DFT-r2SCAN gives Sc5GeS5 [C2/m, monoclinic] a bulk modulus B0 of 84 GPa.

r²SCAN+SOC predicts that holes in AgCu3In4Te8 [P1, triclinic] (remark: The undoped crystal's own electrons and holes change the coefficient by 10 μV/K or more up to 10¹⁸ per cm³ at 600 K and up to 10¹⁹ at 900 K, and the second set's often at heavier doping and lower temperature too. Those values, of which some even have their sign reversed, hang on the gap, and on giving electrons and holes the same relaxation time. r2SCAN usually makes a gap too narrow. HSE06 gives these bands a gap of 0.75 eV) has a maximum PF/τ at 300 K of 5.0 ×10¹⁰ W/(m K² s), a maximum PF/τ at 600 K of 14 ×10¹⁰ W/(m K² s) and a maximum PF/τ at 900 K of 24 ×10¹⁰ W/(m K² s).

DFT-PBEsol gives K4HF3 [Pm-3m, cubic] a CBM effective mass of 0.92 m_0.

DFT-r2SCAN predicts that ScMgSi [Pnma, orthorhombic] has a net spin moment of 0.10 μB/atom.

DFT-r2SCAN predicts that the (110) surface plane of tantalum monohydride [Cccm, orthorhombic] (outermost layer TaH2, subsurface Ta) has a vacuum work function of 3.90 eV.

DFT-r2SCAN predicts that NaCrP2S6 [P21/c, monoclinic] has an electron effective mass me* along the b direction of 5.5 m_0 and a me*[100] of 22 m_0.

DFT-r2SCAN predicts that MgAg4Al [Amm2] has a phonon cutoff energy of 31 meV.

r²SCAN+rVV10 shifted to the HSE06 gap predicts that MgGa2Br8 [C2/m, monoclinic] has a nb(589 nm) of 1.85, a n(589 nm) at 43° from the a axis of 1.91 and a refractive index (589 nm, 41° from c) of 1.92.

PET-OMat-S (machine-learned potential) predicts that MgSiCo2 [Fm-3m] has a formation energy of -0.31 eV/atom.

DFT-r2SCAN gives Y4Pd15Bi [P4/mmm] an unscreened plasma frequency of 3.37 eV, a √⟨v_F²⟩ of 5.72 ×10⁵ m/s, a product of electrical resistivity ρ and carrier mean free path λ of 26.6 ×10⁻¹⁶ Ω m², a ħω_p,min of 2.86 eV, a highest plasma frequency ωp in any direction of 3.60 eV and a figure of merit ρλ along the optimal transport axis of 23.2 ×10⁻¹⁶ Ω m².

DFT-HSE06 gives CdAl4As4S [R3m] a computed smallest valence-to-conduction band separation at the same k-point of 2.42 eV and a computed electronic band gap Eg with SOC included of 2.14 eV.

DFT-r2SCAN predicts that CaLaGaO4 [Pnma, orthorhombic] has an αV/3 at 200 K of 5.1 ×10⁻⁶ K⁻¹, an αV/3 at 300 K of 6.5 ×10⁻⁶ K⁻¹, an αV/3 at 400 K of 7.2 ×10⁻⁶ K⁻¹, an αV/3 at 500 K of 7.6 ×10⁻⁶ K⁻¹, an αV/3 at 700 K of 7.9 ×10⁻⁶ K⁻¹ and an αV/3 at 1000 K of 8.1 ×10⁻⁶ K⁻¹.

r²SCAN+rVV10 predicts that Cs4US4 [I-42m, tetragonal] has an energy above the ground-state hull of 73 meV/atom, a cohesive energy Ec of 3.85 eV/atom, a density of 4.19 g/cc and an energy of formation including the spin-orbit interaction of -1.477 eV/atom.

r²SCAN with HSE06 band edges predicts that substitutional carbon on the oxygen site in barium metaniobate [Pbam, orthorhombic] (Wyckoff position 4h (0.2, 0.54, 0.5)) (remark: further charges may be stable) has an E_ZPL (hole capture, initial charge +2) of 2.32 eV, a structural relaxation energy after a defect of charge +2 captures a hole of 1.27 eV, an average phonon energy ⟨ħω⟩ for hole trapping at a defect of charge +2 of 70 meV and a Huang–Rhys factor S (lower bound, hole capture, q = +2) of 18.1.

PET-OMAD-S (machine-learned potential) gives ordered Ge0.5Si0.5O2 [Cmmm, orthorhombic] a volume per atom of 8.6 Å3/atom.

r²SCAN+rVV10 gives CsLiSnBr6 [P312] an electric field gradient (EFG) Vzz at cesium nuclei of -6.65 ×10²¹ V/m², a (Vxx − Vyy)/Vzz at the Cs site of 0.00, a magnitude of the Cs quadrupole coupling constant of 0.551 MHz, a Cs NQR frequency ν_NQR (highest line) of 0.118 MHz, an electric field gradient (EFG) Vzz at lithium nuclei of 0.007 ×10²¹ V/m² and a (Vxx − Vyy)/Vzz at the Li site of 0.00.

r²SCAN+U predicts that BaNi4O8 [R-3m] has a G-modulus of 46 GPa and an elastic modulus (E) of 119 GPa.

DFT-PBEsol gives ZnSiAs2 [R3m] (remark: doubtful) a phonon-induced electrical resistivity parallel to the basal plane at 300 K of 60.78 micro-ohm cm, a c-axis electron-phonon resistivity at 300 K of 158.2 micro-ohm cm, an electron-phonon coupling strength λ of 0.236 and a 300 K electron mean free path of 9.276 nm.

DFT-r2SCAN predicts that Ba7Ti(BO3)6 [R-3, rhombohedral] has a ν of the strongest IR band of 1119 cm^-1, a band strength A of the most intense IR absorption of 6755 km/mol, a total intensity of the IR-active modes of 29167 km/mol and a highest polar longitudinal optical phonon frequency of 1348 cm^-1.

DFT-r2SCAN predicts that Li2PtAu5 [I4/mmm, tetragonal] has a volume per atom of 15.9 Å3/atom.

r²SCAN+SOC gives yttrium cyanamide [R-3c, rhombohedral] a valence-band spin-splitting energy of 0.00 meV, a VB spin-splitting coefficient α of 0.00 eV Å, a conduction-electron spin splitting of 0.00 meV and a conduction-band spin-splitting coefficient α of 0.00 eV Å.

DFT-r2SCAN gives Co4AlB4 [Immm, orthorhombic] a G-modulus of 127 GPa and an elastic modulus (E) of 326 GPa.

DFT-r2SCAN gives Ba2Pt6SbP [C2/m, monoclinic] a formation energy of -0.78 eV/atom.

DFT-r2SCAN gives PdTeSe [Pmn21, orthorhombic] a volume per atom of 23.4 Å3/atom.

DFT-r2SCAN gives SrCu3 [Pmmn, orthorhombic] a real part of the dielectric constant at a wavelength of 633 nm of -8.8 and an imaginary part of the dielectric function at 633 nm of 9.2.

DFT-r2SCAN predicts that Gd4Al4O11 [Pm] has a volume per atom of 10.8 Å3/atom.

DFT-r2SCAN predicts that Sc2Rh5B4 [Fmmm] has a 3d-projected local density of states at the Fermi level per eV per scandium atom of 0.83, a 4d-projected local density of states at the Fermi level per eV per rhodium atom of 0.21 and a 2p-projected local density of states at the Fermi level per eV per boron atom of 0.14.

HSE06+SOC gives holes in ordered Mg0.25Zn0.75S [P-43m, cubic] a maximum PF/τ at 300 K of 18 ×10¹⁰ W/(m K² s), a maximum PF/τ at 600 K of 53 ×10¹⁰ W/(m K² s) and a maximum PF/τ at 900 K of 90 ×10¹⁰ W/(m K² s).

PET-OMat-S (machine-learned potential) gives Ga2Al2AsSb3 [R3m, rhombohedral] a formation energy of -0.18 eV/atom.

mBJ predicts that CuBS2 [P21, monoclinic] has a computed band gap of 1.39 eV. Measurements on CuBS2 (I-42d) find an optical gap of 3.61 eV (at an unstated temperature, by diffuse reflectance, on a powder).

DFT-HSE06 gives Cu2HgGeTe2S2 [C2, monoclinic] a computed band gap of 0.64 eV.

DFT-r2SCAN predicts that Mn3Pd7Cu2 [Fmmm, orthorhombic] has a formation energy of -0.34 eV/atom.